DFT results

MoAu3 (space group Fm-3m) / PBEsol (remark: not the ground state; doubtful) / density of states within about 0.4 eV of the Fermi level: 0.978 states/eV per atom / spin polarisation near the Fermi level: 26.68 %
B6 Hf2 Ti1 (space group R3̄m) / PBEsol / density of states within about 0.4 eV of the Fermi level: 0.109 states/eV per atom / shear modulus (Hill average): 255.3 GPa / Young's modulus (Hill average): 579.1 GPa / highest zone-centre vibration of the computed cell: 850.9 cm⁻¹ / energy of mixing from TiB2 and HfB2 in the P6/mmm structure: 23.62 meV/atom / Poisson's ratio (Hill average): 0.134
Mo1 Te4 Ti1 (space group Pmn2₁) / LDA / density of states within about 0.4 eV of the Fermi level: 0.685 states/eV per atom
Al3 Mg5 (space group Amm2) / PBE / density of states within about 0.4 eV of the Fermi level: 0.421 states/eV per atom
C5 Ta4 Zr1 (space group I4/m), neutral V_C (next to 4 Ta and 2 Zr), 30 atoms per supercell / PBE / density of states within about 0.4 eV of the Fermi level: 0.322 states/eV per atom
W2TiVO8 (space group Pmmm), +3% biaxial strain in the (001) plane / LDA (remark: doubtful) / density of states within about 0.4 eV of the Fermi level: 0.675 states/eV per atom
cadmium selenide (space group Fm3̄m) / WC (remark: doubtful) / density of states within about 0.4 eV of the Fermi level: 0.193 states/eV per atom
B6 Lu1 Y2 (space group R3̄m) / MS2 / density of states within about 0.4 eV of the Fermi level: 0.289 states/eV per atom
Mo3 Nb1 (space group R3̄m) / WC / density of states within about 0.4 eV of the Fermi level: 0.544 states/eV per atom
ordered HfSe₁.₂Te₀.₈ (space group P3m1) / r2SCAN+rVV10 / density of states within about 0.4 eV of the Fermi level: 0.166 states/eV per atom
B2 ScRu (space group Pm-3m) / optB88-vdW / density of states within about 0.4 eV of the Fermi level: 0.855 states/eV per atom
CoNiPd2Si8 (space group Pmmm) / PBEsol / density of states within about 0.4 eV of the Fermi level: 0.275 states/eV per atom / energy of mixing from CoNi3Si8 and CoPd3Si8 in the Pmmm structure: 10.24 meV/atom
orthorhombic dinickel silicide, neutral V_Ni (site 1 of 2), 24 atoms per supercell / r2SCAN / density of states within about 0.4 eV of the Fermi level: 0.397 states/eV per atom
body-centered cubic molybdenum / r2SCAN / density of states within about 0.4 eV of the Fermi level: 0.596 states/eV per atom / Drude plasma energy (mean over directions): 8.672 eV / resistivity times mean free path, ρλ (mean over directions): 6.241 10⁻¹⁶ Ω m²; vs experiment: plasma energy = 7.46 eV (Drude fit by eye to infrared optical constants); Mo (Im-3m): product of resistivity and mean free path = 6.2 10⁻¹⁶ Ω m² (film, 295 K, by Fuchs' model, Fuchs-Sondheimer fit of resistivity against thickness)
Au3 Cu1 Sc4 (space group Im3̄m) / AM05 / density of states within about 0.4 eV of the Fermi level: 0.806 states/eV per atom
Co1 Fe1 Ni1 (space group I4mm) / LDA / density of states within about 0.4 eV of the Fermi level: 1.027 states/eV per atom / spin polarisation near the Fermi level: -62.03 % / largest spin moment on one atom: 2.673 μB
As3 Bi1 Fe4 Li4 (space group P4mm), spins antiparallel between neighbouring (100) planes / PBEsol / density of states within about 0.4 eV of the Fermi level: 0.525 states/eV per atom / largest spin moment on one atom: 1.471 μB / energy relative to the ferromagnetic start: -59.16 meV per Fe atom